DFT results

1. Cu3VTe2Se2 (Cmm2): DFT-r2SCAN formation energy -0.4 eV/atom
2. zircon-type LuPO4 (I41/amd): DFT-r2SCAN bulk modulus (K) 162 GPa, shear modulus 76 GPa, Young's modulus 196 GPa [measured: bulk modulus = 169.3 GPa (Hill average of elastic constants measured by Brillouin scattering), shear modulus = 73.3 GPa (Hill average of elastic constants measured by Brillouin scattering), Young's modulus = 192.1 GPa (Hill average of elastic constants measured by Brillouin scattering)]
3. body-centered cubic metallic lithium, under biaxial strain of -1.6% in the (001) plane: DFT-PBEsol DOS near E$_F$ (about ±0.2 eV) 0.483 states/eV per atom, avg. Fermi velocity v$_F$ 8.333 10⁵ m/s, direction-averaged Drude plasma frequency 6.712 eV, intraband plasma energy for polarisation parallel to the basal plane 6.727 eV, free-carrier plasma energy in the c direction 6.682 eV, directionally averaged resistivity–mean free path product 9.421 10⁻¹⁶ Ω m² [measured: unstrained Li (Im-3m): plasma energy = 6.4 eV (Drude fit to optical data)]
4. Zn$_4$B$_6$O$_{13}$ (I-43m, no. 217): DFT-HSE06 calculated smallest direct gap 5.65 eV [measured: band gap = 5.71 eV (UV cutoff edge in transmission)]
5. MgGa$_2$GeN$_4$ (I-4, no. 82): HSE06@PBE calculated energy band gap 3.3 eV
6. barium calcium titanium oxide BaCaTi$_2$O$_6$ (R3, no. 146): DFT-r2SCAN high-frequency dielectric constant 5.35, lowest zone-center optical phonon frequency 107 cm-1, maximum phonon frequency ω$_{max}$ at Γ (with NAC) 813 cm-1, mean wavenumber of the polar vibrational modes 169 cm-1
7. silver copper bromide Ag$_3$CuBr$_4$ (P-43m, no. 215): r²SCAN+rVV10 volume per atom 28 Å³ per atom
8. SbAsTe3 (P3m1): optB86b-vdW total magnetic moment per atom 0.0 μB/atom
9. KBa (Pm-3m): DFT (LDA) DOS near E$_F$ (about ±0.4 eV) 1.460 states/eV per atom, alloy formation energy referenced to the Im-3m phases of potassium and barium 166.4 meV per atom
10. tantalum beryllium germanide Ta$_2$BeGe$_2$ (P4/mbm, no. 127): DFT-PBEsol density 11.31 g cm⁻³, total DOS at the Fermi energy 0.49 per eV per atom
11. lithium yttrium vanadium oxide LiYVO$_4$ (Pbcm, no. 57): r²SCAN+U volume per atom 11 Å³ per atom
12. hafnium dioxide (P-3m1, no. 164), 2D sheet, 1L nanosheet: PBE+D3(BJ) cleavage energy E$_{cl}$ 0.3 J/m²